| compound | symmetry | system | functional | remark | result | observed |
|---|---|---|---|---|---|---|
| Sc₃SbIn₂F₁₄ | Imm2 | P = 5 GPa | PBEsol | - | computed lowest direct bandgap 3.671 eV | - |
| GaBP₂ | P4̄m2 | - | HSEsol | - | computed lowest direct bandgap 1.401 eV | - |
| ZrAg₃Y₃Te₈ | R3̄m | keeping the Y₃In₃ZrTe₈ lattice | r2SCAN | - | computed lowest direct bandgap 0.781 eV | - |
| NbTaSn₂O₇ | Cm | uniaxial [001] strain of +3%, laterally clamped | mBEEF | - | computed lowest direct bandgap 2.225 eV | - |
| MgCdHgSe3 | Cm | - | HSE06 | - | computed lowest direct bandgap 1.538 eV | - |
| In₂Cd₂Zn₃S₈ | F222 | -1.2% biaxial strain parallel to (001) | HSE06 | - | computed lowest direct bandgap 2.330 eV; strain energy per atom 1.465 meV/atom; mean in-plane stress σ∥ (positive = tensile) -0.846 GPa | - |
| BN | P6̄m2 | ε_[0001] = +1.5%, uniaxial | LDA | - | computed lowest direct bandgap 4.341 eV | BN (hexagonal (h-BN), P63/mmc): smallest direct gap 6.4 eV (film, 300 K, photocurrent spectroscopy) |
| MgMoN2 | P63/mmc | +2% uniaxial strain along [0001] | AM05 | - | computed lowest direct bandgap 1.750 eV | - |
| wurtzite GaP | - | P = 2 GPa | GW (G0W0@PBE) | - | computed lowest direct bandgap 2.099 eV | GaP (P63mc): band gap 2.19 eV (nanostructure, film, 10 K, photoluminescence excitation) |
| Be₂C₃ | Pnnm | - | HSE06 | - | computed lowest direct bandgap 3.073 eV | - |
| ordered ZnS₀.₄Se₀.₂Te₀.₄ | Cm | +2% biaxial strain parallel to (001) | r2SCAN | - | computed lowest direct bandgap 1.541 eV | - |
| NbCu₃Te₄ | I4̄2m | - | M05-2X | doubtful | computed lowest direct bandgap 3.335 eV | - |
| AgCdInSe3 | Cm | - | HSE12s | - | computed lowest direct bandgap 0.890 eV | - |
| WMgO₄ | I4₁/a | - | HSE06 | - | computed lowest direct bandgap 4.585 eV | WMgO4 (P2/c): band gap 4.95 eV (77 K, excitation threshold of thermally stimulated luminescence) |
| half-Heusler TiPtGe | F-43m | +2.4% biaxial strain in the (110) plane | HSE06 | - | computed lowest direct bandgap 2.318 eV; harmonic mean of the directional hole effective masses 0.574 m0; strain energy per atom 17.71 meV/atom; mean in-plane stress σ∥ (positive = tensile) 6.542 GPa | - |
| Rb₂AsGeH | P2₁/m | keeping the Rb₂AsSnH lattice | GW (G0W0@r2SCAN) | - | computed lowest direct bandgap 0.760 eV | - |
| ordered Sc₀.₇₅Al₀.₂₅N | Cmmm | -1% biaxial strain parallel to (001) | mTASK | - | computed lowest direct bandgap 1.112 eV | - |
| ordered Cd₀.₄Zn₀.₆S₀.₄Se₀.₆ | R3m | (112̄0) face, film 4.0 angstroms in thickness | HSE06 | - | computed lowest direct bandgap 3.235 eV | - |
| stannite-type HgCu₂GeS₄ | - | -0.5% biaxial strain parallel to (110) | HSE06 | - | computed lowest direct bandgap 1.184 eV; strain energy per atom 0.421 meV/atom; mean in-plane stress σ∥ (positive = tensile) -0.665 GPa | unstrained HgCu2GeS4 (high-temperature orthorhombic, Pmn21): band gap 1.6 eV |
| SrCaTi2N4 | P4mm | - | HSE06 | - | computed lowest direct bandgap 1.903 eV | - |
| Cu2HgSnSTe3 | Cm | +2% uniaxial strain along [010] | HSE06 | doubtful | computed lowest direct bandgap 0.387 eV | - |
| ZnO | F-43m | +2.4% uniaxial strain along [001] | HSE06 | - | computed lowest direct bandgap 2.340 eV; strain energy per atom 1.442 meV/atom; uniaxial tensile stress (negative in compression) 1.693 GPa | unstrained ZnO (zinc blende, F-43m): band gap 3.27 eV |
| BaSr2Cd2O5 | C2/m | - | HISS+SOC | - | computed lowest direct bandgap 4.081 eV | - |
| GaRhS | Pmn2₁ | uniaxial [010] strain of +2%, laterally clamped | rMS-RPBEl | - | computed lowest direct bandgap 0.552 eV | - |
| LuY₃C₃ | Cc | - | AM05 | - | computed lowest direct bandgap 0.415 eV | - |
| ordered In₀.₂Al₀.₈P₀.₈As₀.₂ | R3m | ε_[11̄00] = -1%, uniaxial | DD-RSH-CAM+SOC | - | computed lowest direct bandgap 2.821 eV | - |
| K₂BF₆ | Cm | (010) face, film 10.4 angstroms in thickness | r2SCAN | doubtful: the gap is so narrow that the bands may be crossed or inverted | computed lowest direct bandgap 0.056 eV | - |
| C₁₁H₇AuIN | P1̄ | P = 2 GPa | HSE06+D3(BJ) | - | computed lowest direct bandgap 3.228 eV | - |
| ordered In₀.₂₅Ga₀.₇₅Te₀.₇₅S₀.₂₅ | P3m1 | P = 2 GPa | optB86b-vdW | - | computed lowest direct bandgap 0.503 eV | - |
| Mg₂NF | I4₁/amd | (001) face, film 7.5 angstroms in thickness | HSE12s | - | computed lowest direct bandgap 3.223 eV | - |
| C₂₀H₁₆Br₂ | P1̄ | - | r2SCAN+D3(BJ)+SOC | - | computed lowest direct bandgap 3.411 eV | - |
| tetragonal HfO₂ | - | - | LDA | - | computed lowest direct bandgap 4.641 eV | HfO2 (monoclinic, P21/c): smallest direct gap 5.61 eV (powder, 300 K, diffuse reflectance) |